Computed values

## orthorhombic Rb$_{2}$CuVO$_{4}$ (rubidium copper vanadium oxide) in No. 62
r²SCAN results
atomic volume: 19 Å³/atom

## CH2N4 in P1
PBEsol+D3(BJ) results
atomic volume: 10 Å³/atom

## C12H8O4S4 in C2221, +1.2% biaxial strain in the (001) plane
r2SCAN+D3(BJ)-ATM results
atomic volume: 11 Å³/atom
lab value: unstrained C12H8O4S4 (C2221): volume 11.22 Å³/atom (293 K, diffraction)

## tetragonal USiS in No. 129, biaxial ε$_{∥}$ = +2.4%, (001) plane
GGA-PBEsol results
atomic volume: 19 Å³/atom
lab value: unstrained USiS (P4/nmm): volume 19.59 Å³/atom (diffraction)